crystal	symmetry	case	measured	functional	volume [Å³/atom]
strontium orthostannate (Sr₂SnO₄)	Cmce, orthorhombic	-1% equibiaxial strain in (100)	-	DFT (PBEsol)	15
radium oxide (RaO)	P6₃/mmc, hexagonal	-	-	DFT (r2SCAN)	27
MgBeSn₂P₂As₂	P1, triclinic	-	-	PET-OMat-S (machine-learned potential)	24
praseodymium oxytelluride (Pr₂O₂Te)	P3̄m1, trigonal	-	Pr2O2Te (I4/mmm): volume = 21.16 Å³/atom (diffraction)	MS-B86bl	21
ordered Ta₀.₅Nb₀.₅B₂	Pmmm, orthorhombic	1:1 superlattice	-	AM05	9
Y₃Mg₂Pd₃	P6₃/mcm, hexagonal	-	-	DFT (r2SCAN)	22
BaCuCrAs₂	I4̄m2, tetragonal	-	-	DFT (PBEsol)	21
eta2-AlCu	C2/m, monoclinic	-	volume = 14.03 Å³/atom (diffraction)	DFT (r2SCAN)	14